DFT results

Task: estimate the r²SCAN result for GeV4Se8 [I-4m2].
Answer: magnetic moment per atom 0.59 Bohr magnetons per atom

Task: estimate the r²SCAN result for intermetallic SrLaAu₂ [Fm3̄m].
Answer: La 5d PDOS per atom integrated over occupied states 2.5, occupied La 5d band center relative to the Fermi level -2.25 eV, La 4f PDOS per atom integrated over occupied states 0.2, occupied La 4f band center relative to the Fermi level -2.27 eV, Au 5d PDOS per atom integrated over occupied states 9.7 and occupied Au 5d band center relative to the Fermi level -4.76 eV

Q: What does r2SCAN+rVV10 with HSE06 band edges give for Al vacancy in CuCdAlTe3 [Cm] (in the growth that favours it most)?
A: The charge-state -2 formation energy (E_F at the VB maximum) is 2.21 eV and the charge-state -3 formation energy (E_F at the VB maximum) is 3.23 eV.

Q: What does r2SCAN with HSE06 band edges give for a substitutional Si impurity at the Ga site (SiGa) in strontium gallium phosphide (Sr₃Ga₂P₄) [C2/c]?
A: The number of unpaired electrons in the +1 charge state is 0.00, the number of unpaired electrons in the 0 charge state is 1 and the number of unpaired electrons in the -1 charge state is 0.00.

Task: estimate the vdW-DF-C09 result for 2H-tungsten telluride [P6₃/mmc] (uniaxial [112̄0] strain of -1.5%).
Answer: calculated smallest valence-to-conduction band gap at the same k-point 1.088 eV

Q: What does r2SCAN with spin–orbit coupling give for K2PdBr4Cl2 [C2/m]?
A: The spin-orbit-induced spin splitting in the valence band is 0.00 meV, the linear spin-splitting coefficient for holes is 0.00 eV Å, the CB spin splitting is 0.00 meV and the spin-splitting parameter α of the conduction band is 0.00 eV Å.

Task: estimate the r²SCAN result for intermetallic YCr₄Fe₈ [I4/mmm].
Answer: closest Cr–Cr contact distance 2.12 Å, closest Fe–Fe contact distance 2.35 Å and first-neighbor distance r(Y–Fe) 3.03 Å

Task: estimate the HSE result for manganese fluoride (MnF₅) [Pbcm].
Answer: max. abs. magnetic moment per Mn atom (within atomic spheres) 1.81 μB

Q: What does r2SCAN+rVV10 give for tetragonal NbP(001) grown on orthorhombic Ru₄Si₃(001)?
A: The shortest interfacial contact distance is 2.42 Å.

Task: estimate the r²SCAN result for a (1 0 2) slab of ordered BeSn₀.₅Ge₀.₅P₂ [I4̄].
Answer: surface energy σ 1.08 J m-2

Q: What does r²SCAN give for intermetallic Ca₆Pt₅Ag [Cmmm]?
A: The Fermi-level density of states is 0.17 per eV per atom.

Task: estimate the optB88-vdW result for diamond cubic elemental silicon [Fd3̄m] (remark: without LO-TO splitting).
Answer: highest Γ-point phonon frequency 503 cm-1
In experiments on it, the highest zone-centre phonon is 520.4 cm⁻¹ (diamond cubic, Raman spectroscopy).

Q: What does r2SCAN+rVV10 give for face-centered cubic Au(111) grown on β-Li₃Sb(110), fit 3?
A: The shortest interfacial contact distance is 2.53 Å and the interfacial dipole is 1.26 eV.

Q: What does r2SCAN+rVV10 give for SrCN₂ (strontium carbodiimide) [Pnnm]?
A: The magnetic moment per atom is 0.00 Bohr magnetons per atom.

Q: What does r2SCAN+rVV10 give for inverse spinel magnesium gallium oxide [Imma]?
A: The average volume per atom is 10.0 Å^3/atom.

Task: estimate the r2SCAN+rVV10 with HSE06 band edges result for H at an interstitial site (Hᵢ) in CdAlAsSe [R3m].
Answer: transition level (-/+) above E_v 1.28 eV and transition level (-/+) below E_c 0.73 eV